Simulation summary

| Formula | Symmetry | System | Theory | Remark | Magnetic moment [μ_B/atom] | expt. |
|---|---|---|---|---|---|---|
| NbRuFe₄ | F4̄3m, no. 216 | - | AM05 | - | 1.30 | - |
| CoNi₅ | P6̄m2, no. 187 | - | HSE06 | - | 1.02 | - |
| W₃Cr₃B₄ | Amm2, no. 38 | - | r²SCAN | - | 0.00 | - |
| C₂H₁₀CeCl₃O₃ | P1̄, no. 2 | - | r2SCAN+rVV10 | - | 0.05 | - |
| MgAg3Ga2 | Pmmn | - | r²SCAN | - | 0.00 | - |
| NaLiIrCl₆ | P3̄1c, no. 163 | - | r²SCAN | - | 0.11 | - |
| FeTaTe₂ | Cm, no. 8 | - | r2SCAN+rVV10 | - | 0.00 | - |
| delta-molybdenum mononitride | P6₃mc, no. 186 | - | HSE06 | - | 0.00 | - |
| Ca3TaO6 | C2/m | - | r²SCAN | - | 0.10 | - |
| manganese(II) selenide | P3̄m1, no. 164 | ε_biax = +2% in the (0001) plane | LDA+U | - | 0.00 | - |
| CaLaO2 | Fd-3m | - | r²SCAN | - | 0.00 | - |
| Mn₂Fe₂Co | R3m, no. 160 | - | r²SCAN | - | 0.00 | - |
| Cr | Im-3m | - | vdW-DF3-opt2 | in its own antiferromagnetic order | 0.00 | - |
| SrCu₆As₄ | I4/mmm, no. 139 | - | optB86b-vdW | - | 0.00 | - |
| zirconium | P6₃/mmc, no. 194 | - | GGA-PBEsol | - | 0.00 | - |
| CuBeSe2 | I-42d | - | GGA-PBEsol | - | 0.00 | - |
| Ba₂RuNbO₆ | Fm3̄m, no. 225 | - | r²SCAN | - | 0.10 | - |
| HfZn₂As₂I₂ | P3̄m1, no. 164 | - | r²SCAN | - | 0.00 | - |
| Ca3RuCu2 | P21/m | - | r²SCAN | - | 0.00 | - |
| Sc₃FeO | Pm3̄m, no. 221 | ε_biax = -1% in the (111) plane | SOGGA11 | - | 0.22 | - |
| URu₂Si₂ | I4/mmm, no. 139 | - | r²SCAN | - | 0.47 | - |
| Ru₁₃Sn₃ | Pm3̄m, no. 221 | lattice parameters set to Fe₁₃Sn₃ values | r²SCAN | - | 0.82 | - |
| AgMgCdAlTe₄ | I4̄, no. 82 | - | HSE06+D3 | - | 0.00 | - |
| Nb₂MnFeSi₂ | P2₁/m, no. 11 | - | r²SCAN | - | 0.00 | - |
| CuMg₂F₆ | P4₂/mnm, no. 136 | - | r²SCAN | - | 0.00 | - |
| EuAuSb | P6₃/mmc, no. 194 | - | HSEsol | - | 2.33 | saturation moment per atom 2.28 μB (single crystal, in a saturating field, along c, Isothermal magnetization at 2 K) |
| nickel ultraphosphate | P1̄, no. 2 | - | r2SCAN+U | - | 0.12 | - |
| Sr₂K₂NiO₂Te₂ | I4/mmm, no. 139 | - | r2SCAN+rVV10 | not the ground state | 0.22 | - |
| Y6RuO12 | R-3 | - | r²SCAN | - | 0.11 | - |
| Pd7Ag3 | C2/m | - | r²SCAN | - | 0.09 | - |
| CuSiO₃·H₂O | R3̄, no. 148 | - | vdW-DF3-opt2 | in its own antiferromagnetic order | 0.00 | - |
| BaSrGaTaO6 | F-43m | - | PBE0 | - | 0.00 | - |